DFT results

Calculations on GeBi2Te4 on SnS2 with r2SCAN+rVV10 with HSE06 band edges (remark: this method failed a lab check: barrier for holes) yield a valence band offset of SnS2 with respect to GeBi2Te4 of -1.840 eV.

Calculations on Ti3V3Ir2 (space group R32) with DFT-r2SCAN yield a mean atoms-in-molecules (AIM) basin volume for Ti of 10.1 Å³, a mean atoms-in-molecules (AIM) basin volume for V of 11.9 Å³ and a mean atoms-in-molecules (AIM) basin volume for Ir of 25.1 Å³.

With DFT-HSE06, we obtain for Rb6OTe2 (space group P-3m1) a calculated E_g (direct) of 2.435 eV.

With r2SCAN+rVV10, we obtain for monoclinic ThTe2I2 (space group #12) an average volume per atom of 40.1 A^3/atom. Experimentally, it has a volume of 39.44 Å³/atom (diffraction).